Calculated properties

- trigonal BiHgLiF6 in P3: HISS theoretical E_g (direct) 6.301 eV
- rhombohedral CuSr2O2I in R-3m, biaxially strained by -0.8% in the (0001) plane: WC theoretical E_g (direct) 2.583 eV
- FrRbTiCl6 in F-43m: HSE06 theoretical E_g (direct) 3.682 eV, arithmetic mean of the Voigt and Reuss shear moduli 4.68 GPa, Young's modulus E in the Hill approximation 12.06 GPa, C11 14.67 GPa, C12 6.88 GPa, C44 5.30 GPa
- low quartz (SiO2): DD-PBE0 theoretical E_g (direct) 10.66 eV; vs experimental value: SiO2 (P42/mnm): optical gap 8.75 eV (single crystal, 290 K, optical absorption threshold)
- tetragonal AlBiO3 in P4mm, under an applied pressure of 20 GPa: CAM-B3LYP theoretical E_g (direct) 6.314 eV
- monoclinic Se3Te2 in Cc, biaxially strained by +1.2% in the (001) plane: DD-r2SCANH theoretical E_g (direct) 1.622 eV; vs experimental value: Te0.4Se0.6 (alloy, P3121): band gap 1.25 eV (film, transmittance and reflectance)
- C2H4O2SSe in Pc, at 4.5 GPa: RS-DDH theoretical E_g (direct) 5.247 eV
- Ga2SSe2 in Imm2: DD-RSH-CAM theoretical E_g (direct) 2.782 eV
- triclinic Ga2Cs2BrCl5 in P1: HSE06 theoretical E_g (direct) 4.795 eV
- MgPbP2 in I-42d, +2.4% uniaxial strain along [001]: r2SCANh theoretical E_g (direct) 1.165 eV, median energy of optical transitions 3.752 eV
- monoclinic AlIn3P2As2 in Cm: rSCAN theoretical E_g (direct) 1.064 eV
- trigonal BiGaKH in P3m1: r2SCAN theoretical E_g (direct) 0.157 eV